Computed values

[r2SCAN] TlCr2PaO8 [C2/m]: average volume per atom = 18.3 Å^3/atom
[r2SCAN+U] hexagonal Mg2Cr3O8 [#186]: average volume per atom = 10.4 Å^3/atom
[PBEsol] Ni2In-type MnPtGa: average volume per atom = 14.3 Å^3/atom [experimental value: volume = 15.08 Å³/atom (diffraction)]
[PBEsol] trigonal ordered Cd1.5Hg0.5MnTe3 [#156] (remark: not the ground state): average volume per atom = 32.9 Å^3/atom
[r2SCAN+U] monoclinic BaMnFeF7 [#14]: average volume per atom = 13.8 Å^3/atom [experimental value: volume = 13.90 Å³/atom (diffraction)]
[r2SCAN] tetragonal TiAlGe [#129]: average volume per atom = 16.6 Å^3/atom
[r2SCANh] tetragonal Cu2ZnSiSe2S2 [#116]: average volume per atom = 19.4 Å^3/atom
[Stillinger-Weber (force field)] Cd3HgSeS3 [Amm2]: average volume per atom = 25.6 Å^3/atom
[MACE-MPA-0 (machine-learned potential)] cubic InPd2Cu [#225]: average volume per atom = 15.8 Å^3/atom
[PBEsol] BaSrLa2N2O2 [R3m], R3m order with 20% unlike pairs: average volume per atom = 18.5 Å^3/atom
[r2SCAN] monoclinic lanthanum orthoantimonate [#14]: average volume per atom = 13.8 Å^3/atom
[r2SCAN] hexagonal Y2Ni12As7 [#174]: average volume per atom = 13.6 Å^3/atom
[r2SCAN] Cu12GeV4S16 [R3m]: average volume per atom = 19.3 Å^3/atom
[Stillinger-Weber (force field)] Cd5HgS3TeSe2 [Cm], -2.4% biaxial strain in the (001) plane: average volume per atom = 26.4 Å^3/atom
[r2SCAN+rVV10] orthorhombic Sr4SbBr5 [#71]: average volume per atom = 35.7 Å^3/atom
[r2SCAN] Mn2As [Pm]: average volume per atom = 15.3 Å^3/atom [experimental value: Mn2As (P4/nmm): volume = 14.86 Å³/atom (diffraction)]
[r2SCAN] trigonal Ge3Si2C [#156], ε_[0001] = +1.5%, uniaxial: average volume per atom = 18.4 Å^3/atom
[HSE06] SnHg2MgTe4 [I-4]: average volume per atom = 37.6 Å^3/atom
[r2SCAN+rVV10] monoclinic MgTeO4 [#14]: average volume per atom = 11.1 Å^3/atom
[r2SCAN] Sc3Hf3MnTe2 [P-62m]: average volume per atom = 21.9 Å^3/atom
[r2SCAN+rVV10] monoclinic C3H9N9O [#4]: average volume per atom = 8.4 Å^3/atom
[r2SCAN+rVV10] RbTl2BiBr6 [R3]: average volume per atom = 38.6 Å^3/atom
[r2SCAN] trigonal CoNiIr3In2 [#143]: average volume per atom = 16.5 Å^3/atom
[PBEsol] CrHfN2 [I41/amd]: average volume per atom = 10.2 Å^3/atom
[r2SCAN+U] rhodochrosite (MnCO3) [R-3c]: average volume per atom = 10.3 Å^3/atom [experimental value: volume = 10.32 Å³/atom (diffraction)]
[PBEsol] orthorhombic SrCu2O3 [#59]: average volume per atom = 13.0 Å^3/atom
[PBEsol] FeGa3 [P42/mnm], +0.75% uniaxial strain along [100]: average volume per atom = 15.6 Å^3/atom [experimental value: unstrained FeGa3 (P42/mnm): volume = 16.07 Å³/atom (diffraction)]
[r2SCAN] rhombohedral Sc4IrCu2Al [#166]: average volume per atom = 17.6 Å^3/atom
[r2SCAN] wurtzite GaP [P63mc], +1.2% biaxial strain in the (10-10) plane: average volume per atom = 20.6 Å^3/atom [experimental value: unstrained GaP (F-43m): volume = 20.24 Å³/atom (diffraction)]
[r2SCAN] trigonal CsScMnBr6 [#149]: average volume per atom = 38.0 Å^3/atom
[HSE06] cubic Ni4AgSe8 [#216], ε_[111] = +2.4%, uniaxial: average volume per atom = 20.4 Å^3/atom
[r2SCAN+rVV10] tetragonal La5HgTe4 [#87]: average volume per atom = 33.6 Å^3/atom